formula; symmetry; system; theory; remark; result; measured
KSnAs; P3m1; -; PBEsol; -; "minimum optical phonon frequency ω_min at the Γ point (imaginary modes negative) 86.75 1/cm; κl,avg (300 K) 2.561 W/(m·K); 300 K lattice thermal conductivity (LTC) transverse to the c axis 3.023 W/(m·K); c-axis lattice thermal conductivity at 300 K 1.637 W/(m·K); isotropic average of the lattice thermal conductivity tensor at 300 K in the absence of isotopic disorder 2.593 W/(m·K)"; -
SbRh3; Pm-3m; +2.4% biaxial strain in the (001) plane, other dimensions held; PBEsol; -; minimum optical phonon frequency ω_min at the Γ point (imaginary modes negative) 99.06 1/cm; -
Ba4Mg2CuAuSn4; Imm2; -; PET-OMat-S (machine-learned potential); -; minimum optical phonon frequency ω_min at the Γ point (imaginary modes negative) 44.04 1/cm; -
PtSeTe; P-3m1; -0.75% uniaxial strain along [1-100]; HSE06+D3(BJ); -; minimum optical phonon frequency ω_min at the Γ point (imaginary modes negative) 51.29 1/cm; -
CaAuO2; C2/m; -; PBEsol; -; minimum optical phonon frequency ω_min at the Γ point (imaginary modes negative) 76.38 1/cm; -
CaF2-type nickel disilicide; -; +3.6% biaxial strain in the (111) plane; r2SCAN; -; "minimum optical phonon frequency ω_min at the Γ point (imaginary modes negative) 266.6 1/cm; phonon contribution to the basal-plane electrical resistivity at 300 K 11.89 uOhm cm; phonon resistivity ρph parallel to c at T = 300 K 13.52 uOhm cm; λ 0.312; electronic mean free path at T = 300 K 11.92 nm"; unstrained NiSi2 (Fm-3m): resistivity 50 μΩ cm (295 K), resistivity 50 μΩ cm (approximate value, silicide formed at 750 C)
Hf6N2O; P-31m; at 5 GPa; PBEsol; -; minimum optical phonon frequency ω_min at the Γ point (imaginary modes negative) 100.8 1/cm; -
Mg3Zn3S2Se4; Cm; +2% uniaxial strain along [010]; HSE06; -; minimum optical phonon frequency ω_min at the Γ point (imaginary modes negative) 55.59 1/cm; -
Cs2KNa3F6; C2; -; r2SCAN; -; "minimum optical phonon frequency ω_min at the Γ point (imaginary modes negative) 49.48 1/cm; one-third of the trace of the high-frequency dielectric tensor 2.055; polarization-averaged long-wavelength refractive index 1.433"; -
orthorhombic Ag3Sn; -; -2% biaxial strain in the (001) plane; MACE-MPA-0 (machine-learned potential); -; minimum optical phonon frequency ω_min at the Γ point (imaginary modes negative) 47.27 1/cm; -
cesium silver bismuth chloride double perovskite; Fm-3m; -; SevenNet-0+D3(BJ) (machine-learned potential); -; minimum optical phonon frequency ω_min at the Γ point (imaginary modes negative) -25.79 1/cm; -
NiPtAl2; P4/mmm; -; SevenNet-l3i5 (machine-learned potential); doubtful: it relaxed to a cell whose proportions differ from the given one's by over 8%; minimum optical phonon frequency ω_min at the Γ point (imaginary modes negative) 17.42 1/cm; -
Cd5Hg2S6Se; Imm2; -; PET-OMat-S (machine-learned potential); -; minimum optical phonon frequency ω_min at the Γ point (imaginary modes negative) 23.24 1/cm; -
B8 barium oxide; -; +2.4% uniaxial strain along [1-100]; PBEsol+D3(BJ)+SOC; -; minimum optical phonon frequency ω_min at the Γ point (imaginary modes negative) 85.41 1/cm; -
ScZrN; P-6m2; +1.5% biaxial strain in the (11-20) plane, other dimensions held; r2SCAN; -; minimum optical phonon frequency ω_min at the Γ point (imaginary modes negative) 42.05 1/cm; -
rutile-type zirconia; -; at 6 GPa; PBEsol; -; "minimum optical phonon frequency ω_min at the Γ point (imaginary modes negative) 73.79 1/cm; κl,avg (300 K) 16.96 W/(m·K); 300 K lattice thermal conductivity (LTC) transverse to the c axis 15.12 W/(m·K); c-axis lattice thermal conductivity at 300 K 20.64 W/(m·K); isotropic average of the lattice thermal conductivity tensor at 300 K in the absence of isotopic disorder 17.16 W/(m·K)"; ZrO2 (phase not stated) at ambient pressure: thermal conductivity 2 W/(m K) (ceramic, stabilised), thermal conductivity 2 W/(m K) (typical value)
In5As2Sb3; Imm2; -1.5% biaxial strain in the (001) plane; PBEsol; -; minimum optical phonon frequency ω_min at the Γ point (imaginary modes negative) 32.28 1/cm; -
CaCoS2O8; C2/m; -; PBEsol; -; minimum optical phonon frequency ω_min at the Γ point (imaginary modes negative) -31.55 1/cm; -
Ti3AlB; Pm-3m; -; LDA; -; minimum optical phonon frequency ω_min at the Γ point (imaginary modes negative) 203.7 1/cm; -
PtF2Br2; Cmmm; -; HSE06+D3(BJ); -; minimum optical phonon frequency ω_min at the Γ point (imaginary modes negative) 86.80 1/cm; -
NbTaV; Imma; +4.5% shear strain between [100] and [001]; PBEsol; -; minimum optical phonon frequency ω_min at the Γ point (imaginary modes negative) 89.58 1/cm; -
HfTi2SiC4; P3m1; -; r2SCAN; -; minimum optical phonon frequency ω_min at the Γ point (imaginary modes negative) 76.10 1/cm; -
ZrAg5O3; P31m; -; PBEsol; -; minimum optical phonon frequency ω_min at the Γ point (imaginary modes negative) 54.03 1/cm; -
silica (SiO2); P2_1/c; -; r2SCAN; -; "minimum optical phonon frequency ω_min at the Γ point (imaginary modes negative) 27.29 1/cm; one-third of the trace of the high-frequency dielectric tensor 2.208; polarization-averaged long-wavelength refractive index 1.486"; "SiO2 (amorphous): electronic permittivity 2.25; SiO2 (amorphous, silica glass): refractive index 1.459 (fibre)"